formula & space group & system & method & remark & result & experimental value \\
\hline
CuScS$_{2}$(11$\bar{2}$0) [P3m1]/SiC(110) [F$\bar{4}$3m] interface & - & - & r2SCAN+rVV10 with HSE06 band edges & - & valence-band edge of the film above that of the substrate 0.87 eV; conduction-band edge of the film above that of the substrate 0.50 eV & - \\
Na$_{4}$UO$_{5}$ & I4/m & - & DFT-HSE06 & - & computed band-gap energy 4.1 eV & - \\
Rb$_{3}$LaDy$_{2}$Te$_{6}$ & C2/m & - & r2SCAN+rVV10 & - & electron effective mass along [010] 0.47 m_0; conduction-band effective mass at 2° from the a axis 0.48 m_0; conduction-band effective mass at 2° from the normal to the (001) plane 0.71 m_0 & - \\
ScAuGe & P63mc & (11-23) surface & r2SCAN+rVV10 & - & surface formation energy 1.6 J/m2 & - \\
La3FeC3 & Cmcm & (001) surface, 13.6 Å film & HSE12s & doubtful & work function 3.0 eV & - \\
K$_{3}$BP$_{2}$ & C2/c & - & DFT-HSE06 & - & computed lowest direct bandgap 2.59 eV; computed band gap with SOC 2.41 eV & - \\
Ca$_{2}$Au$_{7}$Al$_{3}$ & P$\bar{6}$m2 & - & DFT-r2SCAN & - & computed band-gap energy 0.0 eV & - \\
Ag$_{3}$PS$_{4}$ & P$\bar{4}$3m & - & DFT-PBEsol & - & volume per atom 21 Å³ per atom & Ag3PS4 (Pmn21): volume = 21.32 Å³/atom (diffraction) \\
Cu11Au7Si2 & C2 & (20-1) surface & DFT-r2SCAN & - & surface formation energy 1.2 J/m2 & - \\
K4AgNp3O12 & Im-3m & - & DFT-r2SCAN & - & density of states effective mass for electrons 29 m_0; N$_{c}$ at room temperature 3.8e+21 cm^-3; CB1–CB2 separation within the CBM spin channel 0.46 eV; hole effective mass 27 m_0; hole DOS mass m$_{dh}$ 33 m_0; N$_{v}$ at room temperature 4.8e+21 cm^-3 & - \\
CsHgZnF$_{6}$ & P4$_{2}$/mmc & - & DFT-r2SCAN & - & ρ 5.63 g/cm^3; energy relative to competing phases 82 meV per atom; cohesive energy 2.95 eV atom⁻¹; electronic DOS g(E$_{F}$) 0.31 per eV per atom & - \\
CeZnCd & P$\bar{6}$2m & - & DFT-r2SCAN & - & electronic density of states near the Fermi level (within about 0.2 eV) 1.450 states/eV per atom; spin polarisation near the Fermi level 53.25 %; maximum local spin moment 0.885 Bohr magnetons & - \\
RbTaAs$_{2}$ & I$\bar{4}$2d & - & DFT-PBEsol & - & volume per atom 35 Å³ per atom & - \\
inverse spinel Ni$_{2}$FeS$_{4}$ & Imma & - & r2SCAN+SOC & - & spin magnetization μ₀M 0.15 T & - \\
Pm-3m TiRe(100) on P63cm YInO3(10-10) & - & - & r2SCAN+rVV10 & this method failed a lab check: work of separation & W$_{sep}$ 2.57 J/m2 & - \\
TiNb$_{3}$O$_{6}$ & R$\bar{3}$ & F$_{O}$, Wyckoff site 18f, x = 0.08, y = 0.24, z = 0.17 & r2SCAN with HSE06 band edges & further charges may be stable & (+1/0) donor level above the valence band 1.31 eV; (+1/0) donor level below the conduction band 0.05 eV & - \\